Within HSE06 hybrid DFT, Tb<sub>2</sub>CeCs<sub>2</sub>Se<sub>6</sub> (C2/m) (remark: 4f levels left out) is found to have a theoretical E<sub>g</sub> of 2.1 eV.

Within r2SCAN meta-GGA, Sc3HfTi2N6 (C2/m) is found to have a theoretical E<sub>g</sub> of 0.0 eV.

Within HSE06 hybrid DFT, Y36Mo5SeO72 (P-1) is found to have a theoretical E<sub>g</sub> of 3.6 eV.

GeSe (Cmcm) was studied in HSE06 hybrid DFT, where its theoretical E<sub>g</sub> equals 0.8 eV. As measured, GeSe (Pnma) has a band gap of 1.0 eV (single crystal, optical absorption).

TiTeSe (P3m1) was studied in HSE06 hybrid DFT, where its theoretical E<sub>g</sub> equals 0.0 eV.

Within DD-r2SCANH with spin-orbit coupling, TaTiBaNaO<sub>6</sub> (R3m) is found to have a theoretical E<sub>g</sub> of 4.1 eV.

Within r2SCAN meta-GGA, Ti<sub>3</sub>AlNaO<sub>8</sub> (Cm) is found to have a theoretical E<sub>g</sub> of 3.1 eV.

Sr2CaCl6 (P42/mnm) was studied in HSE06 hybrid DFT, where its theoretical E<sub>g</sub> equals 6.7 eV.